r2SCAN gives tetragonal As2NbSi2Ti (P4mm) a field gradient Vzz (Ti) of -1.41 ×10²¹ V/m², a field gradient's asymmetry (Ti) of 0.00, a quadrupole coupling size (Ti) of 8.45 MHz, a highest NQR line (Ti) of 1.81 MHz, a field gradient Vzz (Nb) of -3.19 ×10²¹ V/m² and a field gradient's asymmetry (Nb) of 0.00.
r2SCAN+rVV10 predicts that zinc telluride (110) (F-43m) covered by lanthanum zirconate (110) (Fd-3m) has a work of separation of 0.436 J/m², a shortest distance across of 1.93 Å and an interface dipole of -1.06 eV.
r2SCAN predicts that TiMoB2 (Pmc21) has a mean Bader basin volume (Ti) of 8.6 Å³, a mean Bader basin volume (Mo) of 14.0 Å³ and a mean Bader basin volume (B) of 9.3 Å³.
r2SCAN gives Mg4P2O (I4/mmm) an energy above hull of 94 meV/atom, a cohesive energy of 3.69 eV/atom and a density of 2.68 g/cm³.
r2SCAN+rVV10 gives trigonal Mo3N5SiSn (P-3) a density of 7.14 g/cm³, an energy above competing phases of 78 meV/atom, a cohesive energy of 5.72 eV/atom and a states at Fermi level of 0.23 per eV per atom.
r2SCAN+rVV10 gives orthorhombic AlKNa2P2 (Ibam) an electron density of states mass of 0.30 m_e, an effective density of conduction states at 300 K of 4.1e+18 per cm³, a distance to the next conduction band of 0.23 eV, a hole mass of 1.2 m_e, a hole density of states mass of 1.4 m_e and an effective density of valence states at 300 K of 4e+19 per cm³.
r2SCAN with HSE06 band edges predicts that a lithium self-interstitial in orthorhombic lithium caesium sulphate (Pnma) (defect formation energy minimized over growth conditions) (remark: further charges may be stable; The perfect crystal gains by a distortion that a defect or a carrier set off in another calculation, so it is probably unstable at 0 K, and these numbers are for the undistorted form) has a formation energy with Fermi level in mid gap of 0.66 eV.
r2SCAN+rVV10 with HSE06 band edges gives zirconium diselenide (0001) (P-3m1) on molybdenum disulfide (0001) (P63/mmc) a valence offset (film less substrate) of 0.01 eV and a conduction offset (film less substrate) of -0.59 eV.
r2SCAN gives rhombohedral GeRh3Sm2 (R-3m) a reflectance (450 nm) of 56 %, a reflectance (550 nm) of 57 %, a reflectance (633 nm) of 59 % and a reflectance (650 nm) of 59 %.
r2SCAN predicts that tetragonal Cu4TaZn5 (P4/mmm) has a resistivity times mean free path along worst axis of 19.8 ×10⁻¹⁶ Ω m².
r2SCAN gives orthorhombic AlAu2La8 (Imm2) a states at Fermi level with spin-orbit coupling of 0.98 per eV per atom.
vdW-DF3-opt2 gives cubic CeSn3 (Pm-3m) (remark: in its own antiferromagnetic order) a net magnetic moment of 0.00 μB/atom.
r2SCAN predicts that monoclinic AcCsO4Ti (P21/m) has an electron density of states mass of 0.59 m_e, an effective density of conduction states at 300 K of 1.1e+19 per cm³, a distance to the next conduction band of 0.42 eV, a hole mass of 6.9 m_e, a hole density of states mass of 12 m_e and an effective density of valence states at 300 K of 1.1e+21 per cm³.
r2SCAN+rVV10 predicts that a (001) slab of triclinic CaH6O16S4 (P-1) (terminated by HO over O, from the bulk band edges) has a surface ionization energy of 8.50 eV.
r2SCAN+rVV10 with HSE06 band edges gives terbium at the cadmium position in cubic Cd4SeTe3 (P-43m) (defect formation energy minimized over growth conditions) (remark: further charges may be stable) a formation energy with Fermi level in mid gap of 1.25 eV.
mBJ predicts that rhombohedral B2CdO6Si (R-3) has a mean electron effective mass of 0.56 m_e.
r2SCAN+rVV10 predicts that monoclinic C4H8N10O6 (P21/c) has a hole mass (along [101]) of 2.7 m_e and a hole mass (along b) of 8.3 m_e.
HSE06 predicts that P-4m2 AlInP2(100) [zincblende (110)] on I-42d CuInS2(110) (remark: not checked against measurements) has a valence offset (film less substrate) of 0.11 eV and a conduction offset (film less substrate) of 1.10 eV.
Measurements on IrSi (Pnma) find a work function of 5.08 eV (photoemission in UHV). LDA gives a (010) slab of MnP-type iridium monosilicide (Pnma) a work function of 5.11 eV.
r2SCAN predicts that trigonal Fe8InNb3 (P3m1) has a mean Bader basin volume (Nb) of 15.1 Å³, a mean Bader basin volume (Fe) of 13.0 Å³ and a mean Bader basin volume (In) of 17.1 Å³.
r2SCAN+rVV10 predicts that hafnium oxide (101) (P42/nmc) covered by platinum silicide (100) (Pnma) has a shortest distance across of 1.67 Å and an interface dipole of 0.82 eV.
r2SCAN predicts that orthorhombic PtZn5 (Cmmm) has a states at the Fermi level per eV per atom of its element (Pt 5d) of 0.15 and a states at the Fermi level per eV per atom of its element (Zn 3d) of 0.006.
r2SCAN predicts that rhombohedral Cu3STe3V (R3m) has a quadrupole coupling size (S) of 6.04 MHz and a highest NQR line (S) of 3.02 MHz.
r2SCAN gives hexagonal AlCaGa (P-6m2) a states at the Fermi level of 0.41 per eV per atom.
r2SCAN gives trigonal Am6CrS14Si2 (P3) a nearest neighbours (Si–S) of 2.09 Å, a nearest neighbours (Cr–S) of 2.45 Å and a nearest neighbours (Am–S) of 2.76 Å.
r2SCAN predicts that tetragonal OSc2Tl2Y2 (I4/mmm) has a free path beyond which half of the heat is carried at 300 K by the Boltzmann equation in r2SCAN of 65.2 nm and a share of the heat-carrying phonons' scattering that is by four-phonon collisions at 300 K by the Boltzmann equation in r2SCAN of 8.3 %.
PBEsol predicts that tetragonal AlCoNi6 (P4/mmm) has a formation energy of -0.20 eV/atom.
r2SCAN with spin-orbit coupling, self-consistent predicts that Fe2NiPt (P4/mmm) has a self-consistent anisotropy constant K in r2SCAN of 2.70 MJ/m³ and a self-consistent anisotropy energy per magnetic atom in r2SCAN of 0.284 meV.
r2SCAN+rVV10 predicts that trigonal Ba2ClFO (P3m1) has an energy above hull of 20 meV/atom, a cohesive energy of 5.24 eV/atom and a density of 4.65 g/cm³.
r2SCAN+U predicts that a (100) slab of orthorhombic barium manganese tetrafluoride (Cmc21) (terminated by a half layer of BaMnF4 over BaMnF4, from the bulk band edges) has a surface ionization energy of 4.74 eV.
a dielectric-dependent hybrid + SOC gives the strontium hafnate–La0.5Bi0.5InO3 heterointerface, (001) orientation, at the in-plane lattice constant of La0.5Bi0.5InO3 a hole barrier from the first layer into the second of -0.969 eV, a calculated first layer's gap of 6.425 eV and a calculated second layer's gap of 3.988 eV.
r2SCAN+rVV10 with HSE06 band edges gives a vertical cadmium iodide/platinum disulfide heterostructure of monolayers an electron barrier from the lower sheet into the upper of 0.680 eV.